ReMoVSe5Te [Cm] was studied in HSE06+D3, where its volume equals 20.8 Å³/atom.
O vacancy in SrCaTi2O6 [Pmc21] (site 2b at 0.5 0.32 0.49) was studied in DD-RSH-CAM (remark: further charges may be stable), where its transition level above valence band (+2/+1) equals 4.71 eV.
L21 Ru2VGa (spin-orbit: if heavy) was studied in r2SCAN, where its logarithmic mean energy of the phonons that couple in r2SCAN, with any correction for spin-orbit coupling equals 23.3 meV and its product of λ and the phonons' mean square energy equals 71 meV².
orthorhombic neodymium gallate was studied in r2SCAN, where its highest phonon frequency equals 695 cm-1, its mean phonon frequency equals 328 cm-1, its Debye temperature of the mean phonon frequency equals 629 K, its widest phonon gap equals 25 cm-1, its zero point energy equals 61.0 meV/atom and its isochoric specific heat at 298 K equals 0.379 J/(g K). In the lab, NdGaO3 (Pnma) shows a Debye temperature of 514.2 K (77 K, from elastic constants, ultrasonic elastic constants).
Within r2SCAN, V3CrFe2 [P4/mmm] is found to have a wavelength (dip in reflectance) of 490 nm and a reflectance (dip in reflectance) of 52 %.
Y3AuO6 [P-1] was studied in r2SCAN, where its volume equals 13.6 Å³/atom.
Within r2SCAN with spin–orbit coupling, Li2Th(AsO4)2 [P2_1/c] is found to have a valence spin splitting of 0.00 meV, a valence spin splitting coefficient α of 0.00 eV Å, a conduction spin splitting of 0.00 meV and a conduction spin splitting coefficient α of 0.00 eV Å.
K3Co2PaO6 [C2/m] was studied in r2SCAN+U, where its hole mass (at 2° from a) equals 3.2 m_e, its hole mass (along b) equals 3.3 m_e and its hole mass (at 2° from the normal to the ab plane) equals 12 m_e.